{"compound": "LiAl₅Sb₄Te₂", "space_group": "C2", "method": "r2SCAN+rVV10", "volume [Å³ per atom]": 29.2}
{"compound": "lithium cadmium oxide Li₂Cd₂O₃", "space_group": "R3̄m", "method": "r²SCAN", "volume [Å³ per atom]": 10.9}
{"compound": "Ca₃PBr₂Cl", "space_group": "P4/mmm", "method": "GGA-PBEsol", "volume [Å³ per atom]": 27.1}
{"compound": "rubidium mercury hafnium iodide Rb₂HgHfI₆", "space_group": "R3̄", "method": "r2SCAN+rVV10", "volume [Å³ per atom]": 43.1}
{"compound": "Pb₄CdS₄Te", "space_group": "I4/m", "system": "-0.5% uniaxial strain along [100]", "method": "GGA-PBEsol", "volume [Å³ per atom]": 26.0}
{"compound": "beryllium indium aluminum sulfide BeInAlS₄", "space_group": "I4̄", "method": "GGA-PBEsol", "volume [Å³ per atom]": 20.5}
{"compound": "NiCu2", "space_group": "P-3m1", "method": "r²SCAN", "volume [Å³ per atom]": 11.0}
{"compound": "U3TiGe5", "space_group": "P63/mcm", "method": "r²SCAN", "volume [Å³ per atom]": 20.3}
{"compound": "BaAg₂SiS₂Te₂", "space_group": "C2", "method": "r2SCAN+SOC", "volume [Å³ per atom]": 27.7}
{"compound": "sulfur (S)", "space_group": "P2₁/c", "method": "r2SCAN+D4", "volume [Å³ per atom]": 24.8, "lab value": "S (Fddd): volume 25.76 Å³/atom (298 K, diffraction)"}
{"compound": "platinum tin sulfide PtSnS₂", "space_group": "C2/c", "method": "r2SCAN+rVV10", "volume [Å³ per atom]": 21.0}
{"compound": "1T-tin diselenide", "system": "-0.75% biaxial strain in the (10-10) plane", "method": "CHGNet 0.3.0+D3(BJ) (machine-learned potential)", "volume [Å³ per atom]": 24.5, "lab value": "unstrained SnSe2 (P-3m1): volume 25.74 Å³/atom (diffraction)"}
{"compound": "Sr-Au-Ag compound SrAu₄Ag", "space_group": "F4̄3m", "method": "revTPSS", "volume [Å³ per atom]": 20.1}
{"compound": "Bi₃AsSe₆", "space_group": "R3m", "system": "-1% biaxial strain in the (0001) plane", "method": "r2SCAN+D3(BJ)", "volume [Å³ per atom]": 27.1}
{"compound": "Na2SrMnBr6", "space_group": "R3", "method": "r2SCAN+U+rVV10", "volume [Å³ per atom]": 29.9}
{"compound": "Cu₃S₂Se", "space_group": "R3m", "method": "r²SCAN", "volume [Å³ per atom]": 18.2}